| crystal | space group | system | theory | remark | result | experiment |
|---|---|---|---|---|---|---|
| α-Sb₅O₇I | - | - | rVV10 | - | lattice parameter along the a axis 6.884 angstrom; b-axis lattice constant 12.697 angstrom; unit-cell parameter c 13.661 angstrom; β 121.29 ° | - |
| MgZnSnO4 | Cm | S substituting for O (site 5 of 6), 1 in 16 | r2SCAN meta-GGA | - | lattice parameter along the a axis 10.70 angstrom; b-axis lattice constant 6.132 angstrom; unit-cell parameter c 6.197 angstrom; average distance from the dopant site to its 4 nearest neighbors 2.396 angstrom; volumetric strain based on volume per atom 4.210 % | - |
| HfNbSi₂C₄ | No. 156 | biaxially strained by -2.25% in the (0001) plane | r2SCAN meta-GGA | - | lattice parameter along the a axis 3.198 angstrom; unit-cell parameter c 11.09 angstrom; mass per unit volume 6.349 g/cc; mean NN distance 1.962 angstrom; distance from carbon to the closest atom in its first coordination shell 1.881 angstrom; longest C bond length in the first coordination shell 2.074 angstrom | - |
| Ti2VC | P63/mmc | - | r2SCAN meta-GGA | - | lattice parameter along the a axis 2.957 angstrom; unit-cell parameter c 14.03 angstrom; mass per unit volume 4.961 g/cc; mean NN distance 2.287 angstrom | - |
| Na₂In₂GeSe₆ | No. 9 | - | BLYP | - | lattice parameter along the a axis 13.208 angstrom; b-axis lattice constant 8.548 angstrom; unit-cell parameter c 13.460 angstrom; β 108.67 ° | - |
| RuWMoO₈ | No. 8 | biaxially strained by -1.5% in the (100) plane | DFT (PBEsol) | - | lattice parameter along the a axis 20.42 angstrom; b-axis lattice constant 3.768 angstrom; unit-cell parameter c 3.694 angstrom; mass per unit volume 5.947 g/cc; mean NN distance 1.839 angstrom; distance from tungsten to the closest atom in its first coordination shell 1.758 angstrom | - |
| Ti3Al | Pmmn | - | r2SCAN meta-GGA | - | lattice parameter along the a axis 4.649 angstrom; b-axis lattice constant 5.586 angstrom; unit-cell parameter c 5.125 angstrom; mass per unit volume 4.257 g/cc; mean NN distance 2.782 angstrom; mean interatomic distance between titanium and its 12 nearest neighbouring atoms 2.872 angstrom | Ti3Al (P63/mmc): density 4.2 g/cm³ |
| Sn₂PtS₃Se₃ | No. 156 | - | HSE06+D3 | - | lattice parameter along the a axis 3.687 angstrom; unit-cell parameter c 17.74 angstrom; mass per unit volume 6.088 g/cc; mean NN distance 2.548 angstrom; distance from selenium to the closest atom in its first coordination shell 2.480 angstrom; longest Se bond length in the first coordination shell 2.664 angstrom | - |
| Fe4Co2PdNi | P4mm | -2% uniaxial strain along [110] | DFT (PBEsol) | - | lattice parameter along the a axis 2.643 angstrom; unit-cell parameter c 13.14 angstrom; mass per unit volume 9.168 g/cc; mean NN distance 2.443 angstrom; distance from cobalt to the closest atom in its first coordination shell 2.373 angstrom; longest Co bond length in the first coordination shell 2.980 angstrom | - |
| TiPt2CoGe2 | P-6m2 | - | DFT (PBEsol) | - | lattice parameter along the a axis 4.309 angstrom; unit-cell parameter c 5.302 angstrom; mass per unit volume 12.51 g/cc; mean NN distance 2.540 angstrom; distance from cobalt to the closest atom in its first coordination shell 2.488 angstrom; longest Co bond length in the first coordination shell 2.817 angstrom | - |
| Rb2ZrF6 | P-3m1 | - | vdW-DF2 | - | lattice parameter along the a axis 6.241 angstrom; unit-cell parameter c 4.858 angstrom | a = 6.16, c = 4.82 Å (X-ray diffraction) |
| Y8Si5C | I-4 | +2.4% biaxial strain in the (001) plane | r2SCAN meta-GGA | - | lattice parameter along the a axis 8.789 angstrom; unit-cell parameter c 8.781 angstrom; mass per unit volume 4.229 g/cc; mean NN distance 2.759 angstrom; distance from yttrium to the closest atom in its first coordination shell 2.592 angstrom; longest Y bond length in the first coordination shell 3.654 angstrom | - |
| t-hafnia | - | - | r2SCAN meta-GGA | - | lattice parameter along the a axis 3.561 angstrom; unit-cell parameter c 5.173 angstrom; mass per unit volume 10.65 g/cc | HfO2 (tetragonal, P42/nmc): density 10.01 g/cm³ (theoretical density) |
| ZrCo2Zn | P4/mmm | - | r2SCAN meta-GGA | - | lattice parameter along the a axis 4.028 angstrom; unit-cell parameter c 3.288 angstrom | - |
| La3NbO7 | Cmcm | +2.4% uniaxial strain along [010] | HSE06 hybrid DFT | - | lattice parameter along the a axis 11.04 angstrom; b-axis lattice constant 7.754 angstrom; unit-cell parameter c 7.751 angstrom; mass per unit volume 6.223 g/cc; mean NN distance 2.160 angstrom; distance from niobium to the closest atom in its first coordination shell 1.986 angstrom | La3NbO7 (Cmcm): a = 11.167, b = 7.629, c = 7.753 Å (diffraction, on the paper's own axes) |
| thiourea | No. 14 | at 8 GPa | HSE06+D3 | doubtful: two programs disagree under rVV10 | lattice parameter along the a axis 3.514 angstrom; unit-cell parameter c 12.85 angstrom | CH4N2S (P21/c): a = 4.237, b = 7.145, c = 13.009 Å (300 K, synchrotron X-ray powder diffraction, on the paper's own axes) |
| ordered GaSn₀.₅Ge₀.₅S₃ | No. 43 | - | vdW-DF-cx | - | lattice parameter along the a axis 7.177 angstrom; b-axis lattice constant 44.745 angstrom; unit-cell parameter c 11.628 angstrom | a = 7.229, b = 45.366, c = 11.607 Å (298 K, diffraction, on the paper's own axes) |
| rutile chromium dioxide | No. 136 | - | optB88-vdW | - | lattice parameter along the a axis 4.429 angstrom; unit-cell parameter c 2.920 angstrom | a = 4.421 Å (rutile) |
| Hf₄MnRh₃ | No. 123 | - | r2SCAN meta-GGA | - | lattice parameter along the a axis 3.254 angstrom; unit-cell parameter c 12.68 angstrom; mass per unit volume 13.33 g/cc; mean NN distance 2.769 angstrom; distance from hafnium to the closest atom in its first coordination shell 2.749 angstrom; longest Hf bond length in the first coordination shell 3.254 angstrom | - |
| ZrCo₂BSi | No. 107 | C_B, 1 in every 5 substituted | r2SCAN meta-GGA | - | lattice parameter along the a axis 3.593 angstrom; unit-cell parameter c 8.987 angstrom; average distance from the dopant site to its 5 nearest neighbors 2.048 angstrom; volumetric strain based on volume per atom -0.824 % | - |
| rock salt tin(II) telluride | No. 225 | - | SCAN | - | lattice parameter along the a axis 6.344 angstrom | a = 6.303 Å (rock salt, 300 K) |
| ordered Ga₀.₇₅Al₀.₂₅P₀.₂₅As₀.₇₅ | No. 160 | - | HSE06 hybrid DFT | - | lattice parameter along the a axis 3.980 angstrom; unit-cell parameter c 39.01 angstrom; mass per unit volume 4.580 g/cc; mean NN distance 2.422 angstrom; distance from arsenic to the closest atom in its first coordination shell 2.443 angstrom; longest As bond length in the first coordination shell 2.462 angstrom | - |
| TaPt₃ | No. 11 | - | vdW-DF2 | - | lattice parameter along the a axis 5.072 angstrom; b-axis lattice constant 5.758 angstrom; unit-cell parameter c 9.662 angstrom; β 100.57 ° | - |
| Y₂ZnSnO₆ | No. 12 | at 7.5 GPa | r2SCAN meta-GGA | - | lattice parameter along the a axis 9.615 angstrom; b-axis lattice constant 5.441 angstrom; unit-cell parameter c 5.436 angstrom; mass per unit volume 6.416 g/cc; mean NN distance 2.051 angstrom; distance from yttrium to the closest atom in its first coordination shell 2.177 angstrom | - |